{"formula": "RbK3F4", "sg": "Pm-3m", "xc": "PBEsol", "average linear thermal expansion coefficient at 300 K [×10⁻⁶ K⁻¹]": 33.97, "average Grüneisen parameter at 300 K": 1.649, "isobaric heat capacity at 300 K [J/(mol K)]": 199.68, "entropy S at T = 298.15 K [J/(mol K)]": 284.24}
{"formula": "yttrium scandium antimonide (YScSb2)", "sg": "P4/mmm, #123", "xc": "PBEsol", "average linear thermal expansion coefficient at 300 K [×10⁻⁶ K⁻¹]": 11.06, "average Grüneisen parameter at 300 K": 1.495, "isobaric heat capacity at 300 K [J/(mol K)]": 97.24, "entropy S at T = 298.15 K [J/(mol K)]": 150.04}
{"formula": "cubic CdF2", "xc": "PBEsol", "remark": "doubtful", "average linear thermal expansion coefficient at 300 K [×10⁻⁶ K⁻¹]": 18.48, "average Grüneisen parameter at 300 K": 2.112, "isobaric heat capacity at 300 K [J/(mol K)]": 69.72, "experiment": "linear thermal expansion coefficient = 21.3 10⁻⁶/K (295 K, X-ray diffraction), Grüneisen parameter = 2.447 (fluorite, 295 K), heat capacity = 66.9 J/(mol K) (298.15 K)"}
{"formula": "YTl intermetallic", "sg": "R-3m, #166", "xc": "PBEsol", "average linear thermal expansion coefficient at 300 K [×10⁻⁶ K⁻¹]": 16.69, "average Grüneisen parameter at 300 K": 1.969, "isobaric heat capacity at 300 K [J/(mol K)]": 51.40, "entropy S at T = 298.15 K [J/(mol K)]": 99.50}